| crystal | symmetry | method | result | lab value |
|---|---|---|---|---|
| C6H18Cl2N18NiO4 | No. 143 | r2SCAN+rVV10 | volume 9.1 Å³/atom | volume = 9.35 Å³/atom (298 K, diffraction) |
| TlAg2Np3S8 | R3m | HSE06 | theoretical band gap 0.00 eV | - |